| crystal | space group | case | measured | method | result |
|---|---|---|---|---|---|
| NiIrSb₂ | #58 | - | - | r²SCAN+rVV10 | magnetization M 0.00 μB/atom |
| Hg₄Br | #12 | - | - | r²SCAN+rVV10 | bromine electric field gradient (V_zz) 12.0 ×10²¹ V/m²; electric field gradient asymmetry η at the bromine nucleus 0.32; abs(C_Q) for Br 89.7 MHz; frequency of the uppermost Br NQR line 45.6 MHz |
| Zn₀.₃₇₅Cd₀.₆₂₅Se/MgSe on MgSe(001) | - | - | - | HSE06 + spin-orbit coupling | CBM of MgSe relative to Zn₀.₃₇₅Cd₀.₆₂₅Se 1.05 eV; VBM of Zn₀.₃₇₅Cd₀.₆₂₅Se relative to MgSe 0.843 eV; calculated band gap of Zn₀.₃₇₅Cd₀.₆₂₅Se 1.63 eV; calculated band gap of MgSe 3.52 eV |
| ordered Ba₀.₅Sr₀.₅SnN₂ | #17 | SL with (m, n) = (2, 2) | - | PET-OMat-S (machine-learned potential) | cell volume per atom 18.5 Å³ per atom |
| Ho(OH)₂Cl | #11 | 300 K | - | r²SCAN+rVV10 | median mean free path (MFP) of heat-conducting phonons 27 nm; median phonon group velocity (heat-carrying modes) 2.4 km s⁻¹; median phonon scattering time for heat-carrying modes 10 ps |
| zinc blende cadmium selenide(1 1 0) | - | - | - | r²SCAN+rVV10 | E_surf 0.48 J/m2 |
| Zn2TeSe | I-42d | Al on Zn's site | - | HSE | ε(0/+1) − E_v 2.27 eV; E_c − ε(0/+1) 0.02 eV |
| C₂H₁₂Cl₄N₆Zn | #2 | - | - | r²SCAN+rVV10 | m_e* 0.62 m₀ |
| lanthanum lutetium oxide | #148 | - | LaLuO3 (Pnma): optical gap 5.6 eV (at an unstated temperature, on a single crystal) | HSE | calculated band gap 5.46 eV |
| NaSi3BO8 | P-1 | electrons | - | r²SCAN + spin-orbit coupling | maximum power factor per unit relaxation time (PF/τ) at 300 K 3.0 ×10¹⁰ W/(m K² s); maximum power factor per unit relaxation time (PF/τ) at 600 K 8.3 ×10¹⁰ W/(m K² s); maximum power factor per unit relaxation time (PF/τ) at 900 K 15 ×10¹⁰ W/(m K² s) |
| CaZnGe₂ | #11 | - | - | r²SCAN | real part of the dielectric constant at a wavelength of 633 nm 6.7; dielectric loss factor ε″ at 633 nm wavelength 13 |
| BaPdSi | #198 | neutral Vac_Si defect, μ_Si at the Si-rich limit | - | r²SCAN | defect formation enthalpy ΔH_f 2.52 eV |
| monoclinic CuAl(001)/cubic CrN(100) interface | - | - | - | r²SCAN+rVV10 | shortest distance across the interface 1.90 angstrom; interface dipole Δ 0.24 eV |
| Ba2ZnAsN | P21/m | holes | - | HSE06 + spin-orbit coupling | Seebeck coefficient at 300 K and a carrier concentration of 1e+18 cm⁻³ 508 μV K⁻¹; Seebeck coefficient at 300 K and a carrier concentration of 1e+19 cm⁻³ 310 μV K⁻¹; Seebeck coefficient at 300 K and a carrier concentration of 1e+20 cm⁻³ 117 μV K⁻¹ |
| TlEuMo₂O₈ | #60 | - | - | r²SCAN | electron density-of-states effective mass 5.3 m₀; effective density of states at the conduction band edge at 300 K 3e+20 cm^-3; separation between the lowest conduction band and the next one of the same spin 0.00 eV; exchange splitting between the conduction band minima of the two spin channels 3.29 eV; hole effective mass m_h* 4.8 m₀; m_dh* 5.8 m₀ |
| Li₄Mn₃Fe₃Te₂O₁₆ | #8 | - | - | r²SCAN+U | average Bader charge of Li 0.90 e; average Bader charge of Mn 1.76 e; average Bader charge of Fe 1.75 e; average Bader charge of Te 3.35 e; average Bader charge of O -1.30 e |